Compound; Symmetry; System; Theory; Result; expt.
Tl3BSe3; P21/m; -; r2SCAN+rVV10; volume per atom 27 Å³ per atom; volume 27.18 Å³/atom (diffraction)
ZrGe2O6; P-31m; -; DFT (r2SCAN); "D_calc 5.87 g/cm3; energy relative to competing phases 35 meV per atom; atomization energy per atom 5.83 eV per atom"; -
Zn2InAsO6; C2/c; p-type carriers; HSE06+SOC; "Seebeck coefficient at 900 K and a carrier concentration of 1e+18 cm⁻³ 880 μV/K; Seebeck coefficient at 900 K and a carrier concentration of 1e+19 cm⁻³ 682 μV/K; Seebeck coefficient at 900 K and a carrier concentration of 1e+20 cm⁻³ 484 μV/K; Seebeck coefficient at 900 K and a carrier concentration of 1e+21 cm⁻³ 289 μV/K"; -
BaPtGe; P213; -; HSE06+SOC; "Seebeck coefficient at zero doping and T = 300 K 6 μV/K; Seebeck coefficient at zero doping and T = 600 K 12 μV/K; Seebeck coefficient at zero doping and T = 900 K 17 μV/K"; -